First-principles data

LiDyS2 (R-3m, No. 166), electrons in the conduction band by r2SCAN+SOC => thermoelectric power at 600 K and a carrier density of 1e+18 cm⁻³ -605 μV/K, thermoelectric power at 600 K and a carrier density of 1e+19 cm⁻³ -408 μV/K, thermoelectric power at 600 K and a carrier density of 1e+20 cm⁻³ -217 μV/K, thermoelectric power at 600 K and a carrier density of 1e+21 cm⁻³ -72 μV/K
BaCaSnSb2 (Cmc21, No. 36) by r2SCAN+rVV10 => volume per atom 34.9 Å³/atom
indium(III) nitride (F-43m, No. 216), at a pressure of 15 GPa by r²SCAN => volume per atom 14.3 Å³/atom; vs experiment: InN (P63mc) at ambient pressure: volume = 15.39 Å³/atom (diffraction)
LiTlPaSe3 (P21/m, No. 11) by r2SCAN+rVV10 => E_hull 38 meV atom⁻¹, energy of cohesion 4.43 eV/atom, theoretical density 6.62 g cm⁻³, E_form (SOC) -1.242 eV/atom
Ca3Ag4In (P4/mmm, No. 123) by r²SCAN => Ca 3d partial density of states at the Fermi level per eV per Ca atom 0.50, Ag 4d partial density of states at the Fermi level per eV per Ag atom 0.036, In 5s partial density of states at the Fermi level per eV per In atom 0.054, In 5p partial density of states at the Fermi level per eV per In atom 0.85
Mg2CuAl3 (P63/mmc, No. 194) by r²SCAN => ħω_p 5.84 eV, root mean square (RMS) electron velocity on the Fermi surface 8.06 ×10⁵ m/s, figure of merit ρ_0λ 12.7 ×10⁻¹⁶ Ω m², plasma frequency along the direction where it is lowest 4.31 eV, maximum plasma energy ħω_p 6.48 eV, resistivity × MFP along the best axis 10.8 ×10⁻¹⁶ Ω m²
Pd2CuSn4 (R-3m, No. 166) by r²SCAN => volume per atom 20.8 Å³/atom
CsNa3TiO4 (P-1, No. 2) by r2SCAN shifted to the HSE06 gap => RI (long-wavelength limit) 1.72, high-frequency dielectric constant 2.95, index of refraction at 589 nm 1.75, zero-frequency electronic birefringence Δn(0) 0.014, birefringence value (Δn) at λ = 589 nm 0.015, Abbe number 35
C20H17N3O3 (P1, No. 1), at a pressure of 2 GPa by MGGAC => calculated minimum direct band gap 3.521 eV
WFe3Pd12 (P4/mmm, No. 123) by r²SCAN => average Bader charge of W 1.17 e, average Bader charge of Fe 0.84 e, average Bader charge of Pd -0.31 e
lanthanum indate (Imma, No. 74), p-type carriers by r2SCAN+SOC => thermoelectric power at 600 K and a carrier density of 1e+18 cm⁻³ 728 μV/K, thermoelectric power at 600 K and a carrier density of 1e+19 cm⁻³ 530 μV/K, thermoelectric power at 600 K and a carrier density of 1e+20 cm⁻³ 335 μV/K, thermoelectric power at 600 K and a carrier density of 1e+21 cm⁻³ 166 μV/K
BaLa3Zn2 (P4mm, No. 99) by GGA-PBEsol (remark: without LO-TO splitting) => highest optical phonon frequency at Γ 129 cm^-1
ordered Sr0.8Ba0.2O (I4/mmm, No. 139) by HSE06+BSE => exciton binding energy (lowest direct state) 0.614 eV, n(589 nm) with excitonic effects 1.945
La3Fe (P-1, No. 2) by r²SCAN => ħω_p 2.16 eV, root mean square (RMS) electron velocity on the Fermi surface 2.66 ×10⁵ m/s, figure of merit ρ_0λ 30.2 ×10⁻¹⁶ Ω m², plasma frequency along the direction where it is lowest 1.81 eV, maximum plasma energy ħω_p 2.64 eV, resistivity × MFP along the best axis 21.8 ×10⁻¹⁶ Ω m²
NiPt3Si4 (P21/m, No. 11) by r²SCAN => volume per atom 14.3 Å³/atom
La3Al5S12 (Ia-3d, No. 230), at 600 kelvin by r²SCAN => 50% thermal conductivity accumulation frequency 37 cm^-1, 90% thermal conductivity accumulation frequency 102 cm^-1